According to r²SCAN+rVV10, fcc Cu(100) on a cubic SrTe(100) substrate (remark: this method failed a lab check: work of separation) has a work of interfacial separation of 1.02 J m-2. According to hybrid DFT (HSE06), SrMn2Sb2 in P-3m1 has a calculated smallest direct gap of 2.02 eV and a calculated band-gap energy (incl. SOC) of 0.74 eV. At the DFT (r2SCAN) level, SrIrCuSi2 in I-4m2 shows a mean Bader basin volume V_Bader of Sr of 16.9 Å³, a mean Bader basin volume V_Bader of Ir of 24.5 Å³, a mean Bader basin volume V_Bader of Cu of 14.0 Å³ and a mean Bader basin volume V_Bader of Si of 16.4 Å³. According to PET-OMat-S (machine-learned potential), Cs2LiInCl6 in P-3m1 (-0.75% uniaxial strain along [1-100]) (remark: without LO-TO splitting) has a highest Γ-point phonon frequency of 309 1/cm. In the lab, unstrained Cs2LiInCl6 (R-3m) shows a highest zone-centre phonon of 321 cm⁻¹ (powder, Raman). At the BEEF-vdW level, ferroelectric LiNbO3 in R3c shows a heat of formation of -2.59 eV per atom. Experiment gives it a formation enthalpy of -1342 kJ/mol, or -2.782 eV/atom (rhombohedral, powder, 298 K, oxide melt solution calorimetry with thermochemical cycle). According to r²SCAN+rVV10 with HSE06 band edges, a vacant Sr site (Vac(Sr)) in Sr5Al2Sb6 in Pnma (site 8d at 0.17 0.02 0.46, in the growth that favours it most) (remark: further charges may be stable) has a formation energy for E_F in the middle of the band gap of 0.83 eV. At the DFT (r2SCAN) level, LiBa3Ir2O9 in P63/mmc shows a VB1–VB2 splitting in the spin channel of the VBM of 0.00 eV. At the DFT (r2SCAN) level, NbVCP in P-6m2 shows a ⟨ε_2^inter⟩ (800–2500 nm) of 38. According to DFT (r2SCAN), La2AgAl3 in P6_3/mmc has a modulus of elasticity in shear of 43.0 GPa, an elastic modulus of 108 GPa, a Poisson coefficient of 0.25, a theoretical density of 5.78 g/cm3, a B of 72.2 GPa and a universal anisotropy index A^U of 0.02. According to r²SCAN+rVV10, PdAgSb6 in C2/m has a mean Bader basin volume V_Bader of Pd of 20.6 Å³, a mean Bader basin volume V_Bader of Ag of 20.9 Å³ and a mean Bader basin volume V_Bader of Sb of 29.6 Å³. According to DFT (r2SCAN), Zr4Co3Si in Pm has a Drude plasma frequency of 2.05 eV, a Fermi-surface rms average of v_F of 2.16 ×10⁵ m/s, a resistivity–mean free path product (ρλ) of 27.0 ×10⁻¹⁶ Ω m², a ħω_p,min of 1.88 eV, a highest plasma frequency ω_p in any direction of 2.26 eV and a best-axis ρλ of 23.1 ×10⁻¹⁶ Ω m². According to DFT (r2SCAN), the (21-31) Ba6SrBr14 surface in R-3 has a surface formation energy of 0.18 J m-2. According to DFT (r2SCAN), the (0001) Zr3Ru4Sb surface in R-3m (top layer a half layer of Sb, then Ru) has a tensile surface stress τ averaged over in-plane directions of 1.0 N/m. At the DFT (r2SCAN) level, CaTiN2 in Pmmn shows a square root of the a-axis mean-square displacement of N at 298 K of 0.088 Å, a N rms displacement from equilibrium along b, ⟨u_b²⟩^(1/2), at 298 K of 0.083 Å and a root-mean-square displacement of nitrogen along the c axis at 298 K of 0.091 Å. According to DFT (r2SCAN), Ca2Ni12Ge7 in P-6 has a Drude plasma frequency of 2.42 eV, a Fermi-surface rms average of v_F of 2.12 ×10⁵ m/s, a resistivity–mean free path product (ρλ) of 19.9 ×10⁻¹⁶ Ω m², a ħω_p,min of 1.99 eV, a highest plasma frequency ω_p in any direction of 3.11 eV and a best-axis ρλ of 12.9 ×10⁻¹⁶ Ω m². At the DFT (r2SCAN) level, ZrZn16 in Cmcm shows an average Bader charge of Zr of 1.34 e and an average Bader charge of Zn of -0.08 e.